Simulation summary

Sn$_{4}$Cu$_{4}$Y$_{3}$ (Immm, no. 71) / r2SCAN / mean atomic volume: 20.6 Å^3/atom
B1 HfN, +3% biaxial strain in the (001) plane / PBEsol / mean atomic volume: 12.0 Å^3/atom; vs experiment: unstrained HfN (Fm-3m): volume = 11.53 Å³/atom (diffraction)
Mg$_{8}$SiGe$_{3}$ (Pm$\bar{3}$m, no. 221) / r2SCAN / mean atomic volume: 21.4 Å^3/atom
NaBO$_{2}$ (R$\bar{3}$m, no. 166) / r2SCAN / mean atomic volume: 13.3 Å^3/atom; vs experiment: NaBO2 (R-3c): volume = 11.08 Å³/atom (diffraction)
CaBePH (P63mc) / r2SCAN / mean atomic volume: 13.8 Å^3/atom
Mn$_{3}$Cs$_{2}$F$_{12}$ (Cm, no. 8) / r²SCAN+U / mean atomic volume: 19.1 Å^3/atom
Sn$_{2}$Na (P4/nmm, no. 129) / r2SCAN / mean atomic volume: 31.1 Å^3/atom; vs experiment: Sn2Na (C2/m): volume = 28.91 Å³/atom (150 K, diffraction)
TiZr$_{3}$O$_{8}$ (C222, no. 21) / PBEsol / mean atomic volume: 13.5 Å^3/atom
PtSrBa (F$\bar{4}$3m, no. 216) / r2SCAN / mean atomic volume: 35.7 Å^3/atom
SnAuLi (P6$_{3}$/mmc, no. 194) / r2SCAN / mean atomic volume: 19.4 Å^3/atom; vs experiment: volume = 19.01 Å³/atom (diffraction)
Sr$_{2}$FeC$_{2}$N$_{2}$ (I4/mmm, no. 139) / r2SCAN / mean atomic volume: 17.0 Å^3/atom
NbY$_{2}$NaO$_{6}$ (R3, no. 146) / r²SCANh / mean atomic volume: 13.3 Å^3/atom